Q: What does r2SCAN meta-GGA give for Fe2 Si1 Ta3 (C2/m) (remark: the magnetic order is undecided)?
A: The largest local moment is 2.44 Bohr magnetons, the magnetization is 0.00 T, the magnitude of the spin polarization at the Fermi level is 0.00 % and the E(lowest non-FM order) − E(FM) is -1 meV per magnetic atom.

Task: estimate the r2SCAN meta-GGA result for Hf3 Li5 Te14 Ti4 (P-3m1) (remark: the magnetic order is undecided).
Answer: largest local moment 0.97 Bohr magnetons, magnetization 0.07 T, magnitude of the spin polarization at the Fermi level 69 % and E(lowest non-FM order) − E(FM) 0.0 meV per magnetic atom

Task: estimate the r2SCAN+rVV10 result for Cd1 Co1 Li3 Mn1 Rb3 Se6 (C2/m).
Answer: largest local moment 4.17 Bohr magnetons, magnetization 0.00 T and E(lowest non-FM order) − E(FM) -116 meV per magnetic atom

Q: What does r2SCAN meta-GGA give for Mn3SnN antiperovskite (remark: the magnetic order is undecided)?
A: The largest local moment is 3.17 Bohr magnetons, the magnetization is 0.00 T, the magnitude of the spin polarization at the Fermi level is 0.00 % and the E(lowest non-FM order) − E(FM) is -195 meV per magnetic atom.
In the lab, it shows an ordered moment of 2.5 μB (powder, for Mn, 250 K, neutron diffraction) and a saturation moment per atom of 0.396 μB (perovskite, ferromagnetic, per Mn atom).

Q: What does r2SCAN meta-GGA give for Ba2 Cr1 O6 Ru1 (P63mc)?
A: The largest local moment is 1.86 Bohr magnetons and the magnetization is 0.35 T.

Q: What does r2SCAN+U give for NaCoTaO4 (P4122)?
A: The largest local moment is 2.54 Bohr magnetons, the magnetization is 0.00 T and the E(lowest non-FM order) − E(FM) is -3 meV per magnetic atom.

Task: estimate the r2SCAN meta-GGA result for Ge1 Y5 (Pnma).
Answer: largest local moment 0.37 Bohr magnetons, magnetization 0.17 T and magnitude of the spin polarization at the Fermi level 4 %

Q: What does r2SCAN meta-GGA give for Sc3MgIn2 (C2/m)?
A: The largest local moment is 0.29 Bohr magnetons, the magnetization is 0.00 T, the magnitude of the spin polarization at the Fermi level is 0.00 % and the E(lowest non-FM order) − E(FM) is -5 meV per magnetic atom.

Q: What does r2SCAN meta-GGA give for Cu47 Fe1 Sn16 (Cm) (remark: the magnetic order is undecided)?
A: The largest local moment is 2.81 Bohr magnetons, the magnetization is 0.00 T, the magnitude of the spin polarization at the Fermi level is 0.00 % and the E(lowest non-FM order) − E(FM) is -2 meV per magnetic atom.

Task: estimate the r2SCAN meta-GGA result for La2 Y1 (Cmcm).
Answer: largest local moment 0.10 Bohr magnetons, magnetization 0.00 T, magnitude of the spin polarization at the Fermi level 0.00 % and E(lowest non-FM order) − E(FM) -6 meV per magnetic atom

Q: What does r2SCAN meta-GGA give for Ba3 N4 Sn3 (P21/c)?
A: The largest local moment is 0.22 Bohr magnetons, the magnetization is 0.00 T and the magnitude of the spin polarization at the Fermi level is 0.00 %.

Task: estimate the HSE06 hybrid DFT result for Cu1 Ge2 O8 Tm2 (Cm) (remark: 4f moments left out).
Answer: largest local moment 0.73 Bohr magnetons, magnetization 0.00 T and E(lowest non-FM order) − E(FM) -1 meV per magnetic atom

Task: estimate the r2SCAN+U result for BiCrO3 (Pnma).
Answer: largest local moment 2.41 Bohr magnetons, magnetization 0.00 T and E(lowest non-FM order) − E(FM) -30 meV per magnetic atom
As measured, BiCrO3 (C2/c) has a saturation moment per atom of 0.01 μB (in a saturating field, approximate weak net moment of antiferromagnet, below 120 K). As measured, BiCrO3 (monoclinic distorted perovskite, C2/c) has an ordered moment of 2.55 μB (powder, for Cr, neutron diffraction).

Task: estimate the r2SCAN meta-GGA result for defect chalcopyrite CoGa2S4.
Answer: largest local moment 2.35 Bohr magnetons, magnetization 0.00 T and E(lowest non-FM order) − E(FM) -9 meV per magnetic atom

Task: estimate the r2SCAN meta-GGA result for Be1 Gd6 I12 (R-3).
Answer: largest local moment 7.07 Bohr magnetons, magnetization 0.00 T and E(lowest non-FM order) − E(FM) -28 meV per magnetic atom

Task: estimate the r2SCAN+U result for ZnCoMn2O4 (I-42m) (remark: the magnetic order is undecided).
Answer: largest local moment 4.01 Bohr magnetons, magnetization 0.35 T and E(lowest non-FM order) − E(FM) -123 meV per magnetic atom

Q: What does r2SCAN+U give for Mg14FeVO16 (Pmmm)?
A: The largest local moment is 3.40 Bohr magnetons, the magnetization is 0.00 T and the E(lowest non-FM order) − E(FM) is -48 meV per magnetic atom.

Q: What does r2SCAN meta-GGA give for Ca1 Mn1 N3 Ti1 (Cm) (remark: the magnetic order is undecided)?
A: The largest local moment is 2.82 Bohr magnetons, the magnetization is 0.00 T and the magnitude of the spin polarization at the Fermi level is 0.00 %.

Q: What does r2SCAN meta-GGA give for CuO (P42/mmc)?
A: The largest local moment is 0.58 Bohr magnetons, the magnetization is 0.00 T and the E(lowest non-FM order) − E(FM) is -39 meV per magnetic atom.
In experiments on CuO (C2/c), the ordered moment is 0.64 μB (for Cu).

Q: What does r2SCAN meta-GGA give for Mn2 Rh1 Ti1 (P4/mmm)?
A: The largest local moment is 3.75 Bohr magnetons, the magnetization is 0.31 T and the magnitude of the spin polarization at the Fermi level is 11 %.

Q: What does r2SCAN meta-GGA give for In1 Ti1 (P4/mmm)?
A: The largest local moment is 1.08 Bohr magnetons, the magnetization is 0.00 T, the magnitude of the spin polarization at the Fermi level is 0.00 % and the E(lowest non-FM order) − E(FM) is -21 meV per magnetic atom.

Task: estimate the r2SCAN+U result for Ca1 O9 P2 V2 (Pnma) (remark: the magnetic order is undecided).
Answer: largest local moment 1.60 Bohr magnetons, magnetization 0.28 T and E(lowest non-FM order) − E(FM) 1 meV per magnetic atom

Q: What does r2SCAN meta-GGA give for Ge3 Mn1 O8 (Immm)?
A: The largest local moment is 2.47 Bohr magnetons, the magnetization is 0.00 T and the E(lowest non-FM order) − E(FM) is -9 meV per magnetic atom.

Task: estimate the r2SCAN meta-GGA result for In1 Ta1 V2 (P4/mmm).
Answer: largest local moment 2.61 Bohr magnetons, magnetization 0.00 T and magnitude of the spin polarization at the Fermi level 0.00 %

Task: estimate the r2SCAN meta-GGA result for Ga1 Sn1 V2 (Cmmm).
Answer: largest local moment 1.99 Bohr magnetons, magnetization 0.00 T and magnitude of the spin polarization at the Fermi level 0.00 %

Task: estimate the r2SCAN meta-GGA result for Cr2 Ga1 Mn3 (P4/mmm).
Answer: largest local moment 3.77 Bohr magnetons, magnetization 0.66 T and magnitude of the spin polarization at the Fermi level 14 %

Task: estimate the r2SCAN meta-GGA result for Ca1 Co4 Nd2 Sr1 (P3m1) (remark: 4f moments left out).
Answer: largest local moment 1.71 Bohr magnetons, magnetization 0.03 T, magnitude of the spin polarization at the Fermi level 17 % and E(lowest non-FM order) − E(FM) -39 meV per magnetic atom

Q: What does r2SCAN meta-GGA give for Fe5Al4Si (P4/mmm) (remark: the magnetic order is undecided)?
A: The largest local moment is 2.56 Bohr magnetons, the magnetization is 0.26 T, the magnitude of the spin polarization at the Fermi level is 22 % and the E(lowest non-FM order) − E(FM) is -44 meV per magnetic atom.

Q: What does r2SCAN meta-GGA give for Ir3 Mn5 (Pbam)?
A: The largest local moment is 3.64 Bohr magnetons, the magnetization is 0.38 T, the magnitude of the spin polarization at the Fermi level is 34 % and the E(lowest non-FM order) − E(FM) is -320 meV per magnetic atom.

Task: estimate the r2SCAN meta-GGA result for YMnB2 (Pnma).
Answer: largest local moment 2.96 Bohr magnetons, magnetization 0.00 T, magnitude of the spin polarization at the Fermi level 0.00 % and E(lowest non-FM order) − E(FM) -17 meV per magnetic atom

Task: estimate the r2SCAN+U result for F2 Mn1 Ni1 O2 (P2/c).
Answer: largest local moment 2.51 Bohr magnetons, magnetization 0.00 T and E(lowest non-FM order) − E(FM) -18 meV per magnetic atom

Task: estimate the r2SCAN+U result for Ba3Fe4O9 (Im-3).
Answer: largest local moment 4.02 Bohr magnetons, magnetization 0.10 T and E(lowest non-FM order) − E(FM) -253 meV per magnetic atom